Formula	Symmetry	System	observed	Functional	Remark	Mean atomic volume [Å³/atom]
6H-ZnS	P63mc	-2% biaxial strain in the (10-10) plane	unstrained ZnS (16-layer polytype, P63mc): volume 19.78 Å³/atom (diffraction)	Stillinger-Weber (force field)	-	19
DyAs	Fm-3m, No. 225	-	volume 24.14 Å³/atom (diffraction)	MS2	-	24
MnW<sub>3</sub>O<sub>12</sub>	P-1, No. 2	-	-	r2SCAN+U	-	13
Mg<sub>2</sub>NiRh<sub>5</sub>Si<sub>2</sub>	P4/mbm, No. 127	-	-	DFT (PBEsol)	-	14
Cs<sub>2</sub>AgF<sub>4</sub>	Cmce, No. 64	-	Cs2AgF4 (I4/mmm): volume 21.27 Å³/atom (diffraction)	RPBE	-	25
C<sub>4</sub>H<sub>9</sub>NO<sub>4</sub>Se	Pc, No. 7	4 GPa	-	rVV10	-	8
Pd<sub>2</sub>ZrTe<sub>4</sub>	Cmcm, No. 63	-	-	r2SCAN meta-GGA	-	25
Pd<sub>2</sub>S<sub>3</sub>	R-3m, No. 166	-	-	vdW-DF3-opt1	-	16
Ca2YTe3	P-3m1	-	-	r2SCAN meta-GGA	-	31
half-Heusler HfPtGe	-	15 GPa	-	DFT-LDA	-	17
Y<sub>2</sub>Zn<sub>17</sub>	R-3m, No. 166	-	volume 16.07 Å³/atom (diffraction)	DFT (PBEsol)	-	15
La<sub>2</sub>Sb	P4/nmm, No. 129	-	La2Sb (I4/mmm): volume 32.32 Å³/atom (diffraction)	PET-OMat-S (machine-learned potential)	-	33
C<sub>9</sub>H<sub>12</sub>O<sub>5</sub>	P2<sub>1</sub>, No. 4	-	-	r2SCAN+rVV10	-	8
Al<sub>3</sub>NAs<sub>2</sub>	I-4m2, No. 119	-	-	WC	-	18
Y<sub>7</sub>Ru<sub>2</sub>Bi<sub>2</sub>	Imm2, No. 44	-	-	r2SCAN meta-GGA	-	28
ordered Hf<sub>2</sub>BiSb<sub>0.5</sub>As<sub>0.5</sub>	P-3m1, No. 164	-	-	r2SCAN meta-GGA	-	24
Ga<sub>3</sub>BN<sub>3</sub>P	Cm, No. 8	3 GPa	-	BEEF-vdW	-	12
MgTiRuIr	F-43m	-	-	PET-MAD-S 1.6 (machine-learned potential)	-	14
PbSiO<sub>4</sub>	I-4, No. 82	-	-	DFT (PBEsol)	-	18
Zn<sub>3</sub>(AsO<sub>4</sub>)<sub>2</sub>	P2<sub>1</sub>/c, No. 14	-	volume 11.87 Å³/atom (diffraction)	r2SCAN meta-GGA	-	12
fluorite-type BaCl<sub>2</sub>	-	-	volume 32.95 Å³/atom (diffraction)	r2SCAN+rVV10	-	32
Zr<sub>3</sub>Ru<sub>3</sub>SiP<sub>2</sub>	P-62m, No. 189	-	-	r2SCAN meta-GGA	-	15
CoNi<sub>3</sub>Al<sub>2</sub>	P2/m, No. 10	-	-	HSE06 hybrid DFT	doubtful	12
Pd<sub>2</sub>PtZn<sub>2</sub>O<sub>8</sub>	C2/m, No. 12	-	-	DFT (PBEsol)	-	11